DFT results

Q: What does GGA-PBEsol give for half-Heusler MgCuSb (space group F-43m)?
A: The volume per atom is 19.5 Å^3/atom.
In experiments on it, the volume is 19.55 Å³/atom (diffraction).

Task: estimate the r2SCAN meta-GGA result for cubic ordered Cu4Se0.5S2.5 (space group F-43m).
Answer: volume per atom 16.6 Å^3/atom

Task: estimate the r2SCAN meta-GGA result for hexagonal Pd3AgSn4 (space group P63/mmc).
Answer: volume per atom 20.8 Å^3/atom

Q: What does r2SCAN meta-GGA give for orthorhombic Gd2WO6 (space group P212121)?
A: The volume per atom is 13.4 Å^3/atom.

Q: What does r2SCAN meta-GGA give for orthorhombic La12Zn5Sn (space group Immm)?
A: The volume per atom is 31.2 Å^3/atom.

Task: estimate the HSE06 hybrid DFT result for tetragonal Ti4NiZn (space group P4/mmm).
Answer: volume per atom 15.3 Å^3/atom

Q: What does HSE06 hybrid DFT give for vacancy-ordered double perovskite Rb2PtBr6 (space group Fm-3m)?
A: The volume per atom is 33.7 Å^3/atom.

Q: What does r2SCAN meta-GGA give for Mg2PdSn2 (space group C2/m)?
A: The volume per atom is 21.9 Å^3/atom.